DFT results

TiPtZn [P-3m1]; DFT-r2SCAN; mean Bader basin volume (Ti) 9.4 Å³; mean Bader basin volume (Pt) 23.0 Å³; mean Bader basin volume (Zn) 13.3 Å³
SrGa2O4 [C2]; DFT-HSE06; computed smallest direct gap 4.701 eV
Zr2AlC [R-3m]; DFT-r2SCAN; interband ε2 (3 eV) 16; interband ε2 (5 eV) 10
LiC5H3O4N2·H2O [P1]; DFT-HSE06; computed band gap 4.12 eV
davidlloydite (Zn3(AsO4)2·4H2O), n-type conduction; HSE06+SOC; Seebeck coefficient at 600 K (doping 1e+18 per cm³) -475 μV/K; Seebeck coefficient at 600 K (doping 1e+19 per cm³) -280 μV/K; Seebeck coefficient at 600 K (doping 1e+20 per cm³) -111 μV/K
CrV2MoO6 [R3]; SOGGA (remark: not the ground state; doubtful); largest spin moment on one atom 2.600 μB
RbEuGeS4 [P2_1]; r2SCAN+rVV10; site moments (Eu) 6.34 μB
In [P6_3/mmc]; DFT-r2SCAN; resistivity times mean free path along worst axis 8.95 ×10⁻¹⁶ Ω m²
AcMnAsO6 [P312]; DFT-HSE06; sizes of the largest moments within atomic spheres (Mn) 2.63 μB
Ba4Nd2Cd3Se10 [Cmc2_1]; r2SCAN+rVV10; volume 29.8 Å³/atom
TiPtSi [Pnma], (210) surface plane; r2SCAN+rVV10; work function 4.70 eV
amorphous Al0.41Si0.35Ba0.24O1.55; r2SCAN+rVV10 (remark: a learned potential made the glass; this method failed its lab check; its conductivities tend to be low); Allen-Feldman thermal conductivity (100 K) 0.349 W/(m K); Allen-Feldman thermal conductivity (150 K) 0.479 W/(m K); Allen-Feldman thermal conductivity (200 K) 0.569 W/(m K); Allen-Feldman thermal conductivity (250 K) 0.634 W/(m K); Allen-Feldman thermal conductivity (400 K) 0.746 W/(m K); Allen-Feldman thermal conductivity (500 K) 0.785 W/(m K)
CdxMg1−xS (x = 0.0625)/HgxZn1−xS (x = 0.5) heterojunction, pseudomorphic on GaAs(110); HSE06+SOC; electron barrier from the first layer into the second -1.535 eV; hole barrier from the first layer into the second -1.156 eV; computed first layer's gap 4.265 eV; computed second layer's gap 1.574 eV
CuTiSbS4 [P2_1/m]; r2SCAN+rVV10; formation energy -0.77 eV/atom
Sc5CSe4 [I4/mmm]; DFT-r2SCAN; width of hyperbolic range 0.74 eV; mean interband ε2 from 800 to 2500 nm 8.6
La2Co [C2/m]; DFT-r2SCAN; states at the Fermi level per eV per atom of its element (La 5d) 0.56; states at the Fermi level per eV per atom of its element (La 4f) 0.060; states at the Fermi level per eV per atom of its element (Co 3d) 0.33
CaHf(AsO4)2 [I-4m2], at 300 K; DFT-r2SCAN; lattice thermal conductivity (a) 6.8 W/(m K); lattice thermal conductivity (b) 6.8 W/(m K); lattice thermal conductivity (c) 8.8 W/(m K)
Fr3Lu(PO4)2 [P-3m1], Cl dopant on an O site (Cl(O)), crystallographic site 2d, x/a = 1/3, y/b = 2/3, z/c = 0.87; r2SCAN with HSE06 band edges; unpaired electrons (charge +1) 0.00; unpaired electrons (charge 0) 1; unpaired electrons (charge -1) 0.00
amorphous Zr0.59Nb0.11Te0.3O2.05; r2SCAN+rVV10 (remark: a learned potential made the glass); density 5.220 g/cm³; Young's modulus 90.485 GPa; mean coordination of the cations 5.608; mean bond length 2.073 Å; formation energy -2.799 eV/atom
SrAu12Al6 [R-3m]; DFT-r2SCAN; volume 18.7 Å³/atom
CuxAg1−xAlS2 (x = 0.25) [I-42d], random solid solution; DFT-r2SCAN; mean nearest neighbour distances (Cu–S) 2.36 Å; mean nearest neighbour distances (Ag–S) 2.55 Å
CsHg2UI6 [R-3]; r2SCAN+U; nearest neighbours (U–I) 2.93 Å; nearest neighbours (Cs–I) 3.89 Å; nearest neighbours (Cs–Hg) 3.95 Å
Ho2CoIn8 [P4/mmm]; DFT-r2SCAN; formation energy -0.38 eV/atom
Li3PuCl7 [Cm]; r2SCAN+rVV10 shifted to the HSE06 gap; computed onset above band gap 0.11 eV; onset of direct absorption at 10 per μm 3.39 eV; direct absorption at 589 nm 0.00 per μm; efficiency of an ideal solar cell 0.5 μm thick by direct absorption 14.2 %
Sc2PbB3 [P-3m1]; r2SCAN+rVV10; magnetic moment 0.00 μB/atom
TaRh5Zn4 [P4/mmm]; DFT-r2SCAN; interband ε2 (3 eV) 14; interband ε2 (5 eV) 9.9
CsCaClBr2 [Cmcm]; DFT-HSE06; computed band gap 5.92 eV
In3Se2S2 [R-3m]; r2SCAN+rVV10; magnetic moment 0.00 μB/atom
Ca4SnSe5 [C2/m]; GW (G₀W₀@r2SCAN); computed least direct gap 3.37 eV; quasiparticle weight at valence top 0.78; quasiparticle weight at conduction bottom 0.80; computed band gap with spin-orbit coupling 3.21 eV; computed least direct gap with spin-orbit coupling 3.31 eV [measured: Sn0.2Ca0.8Se (alloy, Fm-3m): band gap 2.0 eV (film)]
Mn2Mo3O8 [P6_3mc]; B3LYP; magnetic moment 0.00 μB/atom
FeNbTe3 [P21/m], at 600 K; r2SCAN+rVV10; median speed (heat carriers along the worst direction) 0.97 km/s; median lifetime (heat carriers along the worst direction) 30 ps
Bi2Ti4O11 [C2/c], N on O's site, site 8f at 0.18 0.26 0.72, in the growth that favours it most; r2SCAN with HSE06 band edges; formation energy with Fermi level at valence band top (charge +3) -1.12 eV; formation energy with Fermi level at valence band top (charge 0) 3.48 eV; formation energy with Fermi level at valence band top (charge -1) 4.66 eV